Calculated properties

[r2SCAN] Ca5Pt4Ag (space group P4/mmm): calculated band gap = 0.00 eV
[r2SCAN] CrCs₂H₆Li (space group P3̄m1), antiferromagnetic order between adjacent (101̄1) planes: calculated band gap = 3.30 eV
[HSE06] AgF₄In (space group Cmmm): calculated band gap = 2.92 eV
[HSE06] Cd₂P₂Se₆ (cadmium phosphorus triselenide) (space group R3̄): calculated band gap = 2.14 eV [experiment: band gap 2.29 eV]
[r2SCAN] CaRh2B2 (space group Fddd): calculated band gap = 0.00 eV
[evGW@r²SCAN] As₄GeSnZn₂ (space group Pc), (2+2) SL (remark: doubtful: a label or description may not fit the structure that was computed): calculated band gap = 0.78 eV
[r²SCAN+rVV10] Rh₂S₆SiZn (space group Imm2): calculated band gap = 1.39 eV
[HSE06] cubic sodium metaniobate, 2 GPa: calculated band gap = 3.04 eV [experiment: NaNbO3 (cubic perovskite, Pm-3m) at ambient pressure: band gap 3.29 eV]
[HSE06] K₂PbTe₄U (space group P2/m): calculated band gap = 1.55 eV
[r2SCAN] C₄NTi₈ (space group R3̄m): calculated band gap = 0.00 eV
[r2SCAN] Au₃V(1 1 0) (space group P4/nmm), thickness t = 11.0 Å: calculated band gap = 0.00 eV
[HSE06+D3(BJ)] Ga₇InS₂Se₆ (space group P3m1), 2 GPa: calculated band gap = 1.73 eV